First-principles data

Formula, Symmetry, Case, experiment, Theory, Remark, Result
barium ditelluride, Pnma, -, -, r2SCAN+rVV10 shifted to the HSE06 gap, -, static refractive index n(0) 3.98; optical dielectric constant 15.8; 589 nm refractive index 3.44; double refraction at long wavelengths 1.537; refractive-index anisotropy at 589 nm 1.304; threshold energy for direct absorption of 1 per micrometer 1.09 eV
zinc tantalate, C2/m, in the CdTa2O6 lattice, -, r2SCAN+D3(BJ), -, minimum optical phonon frequency ω_min at the Γ point (imaginary modes negative) -114.7 cm^-1; mean high-frequency relative permittivity 4.153; n_∞ (orientational average) 2.038
cubic Ir(110)/rhombohedral B6P(01-12), -, -, -, r2SCAN+rVV10 with HSE06 band edges, this method failed a lab check: a barrier's change between two metals on one substrate, Schottky barrier to the conduction band 1.50 eV; Schottky barrier to the valence band 1.70 eV
silicon phosphide, C2/m, -, "SiP (Cmc21): volume 20.64 Å³/atom (293 K, diffraction)", r2SCAN+D4, -, mean atomic volume 20.7 Å^3/atom
Fr2VCl5F, I4mm, -, -, r2SCAN+U+rVV10, -, largest spin magnetic moment in an atom-centered sphere 0.76 Bohr magnetons
TlHgAsS3, Cmce, -, -, r2SCAN and r2SCAN+rVV10, -, wavenumber of the highest-lying longitudinal polar phonon 383 cm^-1
ordered Mg0.5Zn0.5O, Pmc21, Li on the Mg site, -, HSE, further charges may be stable, emission linewidth at room temperature for electron capture by the 0 charge state 0.60 eV
NbPt2SSe5, P3m1, -, -, rVV10, without LO-TO splitting, highest-frequency Γ mode without LO–TO splitting 302 cm^-1
Ca3Pt7Si4, C2/m, -, -, r²SCAN, -, "mean imaginary relative permittivity ε″ due to interband transitions in the 800–2500 nm range 34.8; volume-normalized absorption cross-section of a small spherical particle in water, averaged over λ = 700–1350 nm 5.5 μm² per μm³; volume-normalized absorption cross-section of a small spherical particle in water, averaged over λ = 400–700 nm 16.3 μm² per μm³"
ScTi4Rh5, P4/mmm, -, -, r²SCAN, -, partial DOS of Sc 3d states at E_F per eV and Sc atom 0.43; partial DOS of Ti 3d states at E_F per eV and Ti atom 1.46; partial DOS of Rh 4d states at E_F per eV and Rh atom 0.63
CH4N2Se, Pmc21, in the CH4N2S lattice, -, G0W0+BSE, "doubtful: a control may not isolate what it is meant to, or may not be quite as described", binding energy of the lowest Q = 0 exciton 1.063 eV; first bright exciton energy E_X 4.736 eV; n_BSE(589 nm) 1.883
Cu2MgSiS4(1 0 5) surface, I-42m, "top layer S, then Cu, Si, S and S, from the bulk band edges", -, r²SCAN, -, VBM depth below vacuum 5.30 eV